First-principles data

AlOsC5N5 in #44
functional: r2SCAN+rVV10
calculated bandgap energy: 3.23 eV

rocksalt AgBr
functional: r2SCAN+rVV10
highest hole effective mass in any crystal direction: 0.66 m₀
vertical energy spacing from the valence band edge to the next band below: 0.00 eV
smallest vertical gap to the next band up among states near the conduction band edge: 5.00 eV
minimum splitting between the top two valence bands near the VBM: 0.00 eV
highest conduction- or valence-band effective mass m* in any direction: 0.66 m₀
DOS effective mass (electron or hole, whichever is larger): 5.19 m₀
expt.: hole mass 1.71 m_e (single crystal, polaron mass; one of two values from band anisotropy, cyclotron resonance)

rocksalt TiC in #225, (110) biaxial strain, ε = -0.8%
functional: GFN1-xTB (tight binding)
lowest zone-center optical phonon frequency (negative if imaginary): 381.1 cm-1

ZnTe in #216, (001) biaxial strain, ε = -0.5%
functional: PBEsol
polycrystalline longitudinal elastic wave velocity vl: 3.844 km s⁻¹
polycrystalline transverse sound velocity: 2.047 km s⁻¹
Debye temperature ΘD from the average sound velocity: 224.8 K
expt.: unstrained ZnTe (F-43m): longitudinal speed of sound 3.8 km/s (298 K); unstrained ZnTe (cubic, F-43m): Debye temperature 225 K (single crystal)

RhLaSi2 in #63, (110) slab
functional: r2SCAN+rVV10
work function Φ: 2.96 eV

AlGdSi in #187
functional: r²SCAN
density: 5.75 g cm⁻³
energy above the lowest-energy combination of other phases: 14 meV/atom
atomization energy per atom: 4.74 eV atom⁻¹
density of states at the Fermi level: 0.17 per eV per atom

RuRbTeO6 in #74
functional: r²SCAN
formation enthalpy: -1.30 eV atom⁻¹

PtLaSi in #44
functional: r²SCAN
density: 9.58 g cm⁻³
atomization energy per atom: 5.93 eV atom⁻¹
density of states at the Fermi level: 0.416 per eV per atom

MgO in Fm-3m
functional: PBEsol
bulk modulus B0: 161 GPa
expt.: bulk modulus 160 GPa (cubic)

MoAlO4 in #12
functional: r2SCAN+U
bulk modulus B0: 187 GPa

Cs2IBr in #47, SL with (m, n) = (3, 3)
functional: PET-OMat-S (machine-learned potential)
bulk modulus B0: 11 GPa

GaNaH4 in #63
functional: r²SCAN
shear modulus of elasticity: 8.8 GPa
Young's modulus of elasticity: 22 GPa

Al3MoZr2 in #194
functional: r²SCAN
formation enthalpy: -0.46 eV atom⁻¹

NbO2Cl in #62
functional: r2SCAN, of the electrons alone, at long wavelengths
birefringence: 0.288
optical index n: 2.226

VNiO3 in #63, transition: Néel
functional: r2SCAN+U fit to orders
θCW (fit to energies of magnetic configurations): 27 K
expt.: VNiO3 (triclinic distorted ilmenite, P-1): Curie-Weiss temperature -129.5 K (dc susceptibility)

RuKO3 in #148
functional: r2SCANh
calculated bandgap energy: 1.94 eV

MoWO6 in #35, Cmm2 configuration 1 as starting geometry
functional: PBEsol
remark: doubtful
directionally averaged hole effective mass (harmonic mean): 1.779 m₀

CoCuSm2O6 in #148
functional: a learned potential, quasi-harmonic to first order, on a structure that the potential relaxed and DFT didn't
αL (directional avg., 300 K, ML potential): 17.3 ppm/°C
average Grüneisen parameter at 300 K from a machine-learning potential: 2.84
thermal pressure coefficient at 300 K from a machine-learning potential: 8.84 MPa/K
αa(300 K) from a machine-learned interatomic potential: 6.2 ppm/°C
linear thermal expansion coefficient along the b axis at 300 K from a machine-learned potential: 6.2 ppm/°C
axial thermal expansivity (1/c)(dc/dT) at 300 K from an ML potential: 39.4 ppm/°C

GaS in #166
functional: HSE06
calculated lowest direct bandgap: 2.58 eV
expt.: GaS (3-layer polytype, R-3m): band gap 2.55 eV (film, room-temperature photoluminescence)

GaHf2Sb3 in #115
functional: r2SCAN+rVV10
net magnetic moment μ: 0.00 μB/atom

RhS2 in Pa-3
functional: PBEsol
bulk modulus B0: 149 GPa

ScMgAgBr6 in #149
functional: optB86b-vdW
cell volume per atom: 27.7 A^3/atom

WRuN in #129, in the ZrWN lattice
functional: PBEsol
electronic DOS in a window of about ±0.2 eV centered on the Fermi energy: 0.925 states/eV per atom

YAlO3 in #156
functional: PBEsol
formation enthalpy: -3.11 eV atom⁻¹
expt.: YAlO3 (perovskite, Pnma): formation enthalpy -1813.4 kJ/mol, or -3.7589 eV/atom (298 K)